DFT results

According to GFN1-xTB (tight binding), 3C-silicon carbide (F$\bar{4}$3m, no. 216) (at 5 GPa) has a mean atomic volume of 11.0 Å3/atom. Experimentally, SiC (F-43m) at ambient pressure has a volume of 10.35 Å³/atom (diffraction).
According to r2SCAN+D4, RhY$_{3}$ (Pnma, no. 62) has an E$_{form}$ of -0.50 eV/atom.
According to r²SCAN, PdV$_{2}$ (Fmmm, no. 69) has a volume-normalized absorption cross-section of a small spherical particle in water, averaged over λ = 700–1350 nm of 3.7 μm² per μm³ and a volume-normalized absorption cross-section of a small spherical particle in water, averaged over λ = 400–700 nm of 9.7 μm² per μm³.
According to r2SCAN+U, TcFe$_{2}$ZnO$_{6}$ (R3, no. 146) has an E$_{form}$ of -1.69 eV/atom.
According to HSE03, HgCdAs$_{4}$ (P222$_{1}$, no. 17) (m/n superlattice, m = 2, n = 2) has a calculated band-gap energy of 0.00 eV.
According to PBE, Cs4Pd2Sn9 (P4) has an E$_{form}$ of -0.25 eV/atom.
At the PBEsol level, Sr2Rh3Pd (R-3m) shows a ρ of 8.75 g/cm3 and a DOS(E$_{F}$) of 1.03 per eV per atom.
According to HSE06, hexagonal diamond silicon (P6$_{3}$/mmc, no. 194) (+3% (0001) biaxial strain) has a calculated minimum direct band gap of 1.167 eV. As measured, unstrained Si (phase not stated) has a smallest direct gap of 3.4 eV (4.2 K, at Γ point).
At the RPBE level, rock-salt hafnium nitride (Fm$\bar{3}$m, no. 225) shows an electronic DOS in a window of about ±0.4 eV centered on the Fermi energy of 0.291 states/eV per atom.
According to r²SCAN, HfRbFrF$_{6}$ (P6$_{3}$mc, no. 186) has an E$_{form}$ of -3.67 eV/atom.
At the PBEsol level, WPbS$_{4}$ (I4$_{1}$/a, no. 88) shows a calculated minimum direct band gap of 0.894 eV.
According to r²SCAN, Sc$_{2}$Cl$_{3}$ (scandium sesquichloride) (C2/m, no. 12) has a ρ of 2.79 g/cm3 and an E$_{coh}$ of 4.40 eV/atom.
According to HSE06, on the structure from r2SCAN, calcite-type lutetium borate has an ion-clamped dielectric constant from the HSE06 hybrid functional of 3.11.
At the r2SCAN+D3 level, BaS$_{2}$ (barium disulfide) (I4/mcm, no. 140) shows a ρ of 4.09 g/cm3 and a decomposition energy (negative if stable) of 24 meV atom⁻¹. Measurements on BaS2 (YbS2 type, C2/c) find a density of 3.84 g/cm³ (single crystal, X-ray density, X-ray diffraction).
According to HSE06, ZnMn2F6 (C2/m) has a mean atomic volume of 12.8 Å3/atom.
At the r2SCAN with spin-orbit coupling level, SnRa$_{3}$S$_{4}$ (R3m, no. 160) shows a r2SCAN Rashba coefficient α$_{R}$ at the CBM of 0.20 eV Å, a proportion of conduction band edge spin polarization along one axis, r2SCAN meta-GGA of 50 %, an overall single-axis fraction of the CBM spin texture (r2SCAN) of 50 % and a valley splitting energy at the top of the valence band with the r2SCAN meta-GGA of 0.000 meV.
At the PBEsol level, RuAu (P-6m2) shows a mean atomic volume of 15.2 Å3/atom.
According to r²SCAN, Tl2Sn2S3 (C2/c) has an E$_{form}$ of -0.48 eV/atom.
At the PET-OMAD-S (machine-learned potential) level, Ti (P6/mmm) shows a bulk modulus B$_{0}$ of 102 GPa. Experiment gives Ti (P6/mmm) a bulk modulus of 107 GPa (equation of state from high pressure-temperature diffraction).
At the isotropic Eliashberg theory in PBEsol level, MgGa2 (Imma) shows an isotropic Eliashberg T$_{c}$ of 4.4 K.
According to r2SCAN+rVV10, MnCuKSe$_{2}$ (I$\bar{4}$m2, no. 119) has a ρ of 4.71 g/cm3, a decomposition energy (negative if stable) of -20 meV atom⁻¹ and an E$_{coh}$ of 3.73 eV/atom.
At the PBEsol level, hcp zinc (at 5 GPa) shows a mean atomic volume of 13.5 Å3/atom. When Zn (P63/mmc) at ambient pressure is measured, the volume is 15.21 Å³/atom (diffraction).
According to PBE+D3(BJ), a sheet of BiSbTe3 (two layers, turned 180°, Te over Sb) has a binding energy per unit area between the two layers of 0.437 J m-2.
According to r²SCAN, Tl$_{7}$Cs$_{2}$F$_{9}$ (P3, no. 143) has a net magnetic moment μ of 0.00 Bohr magnetons per atom.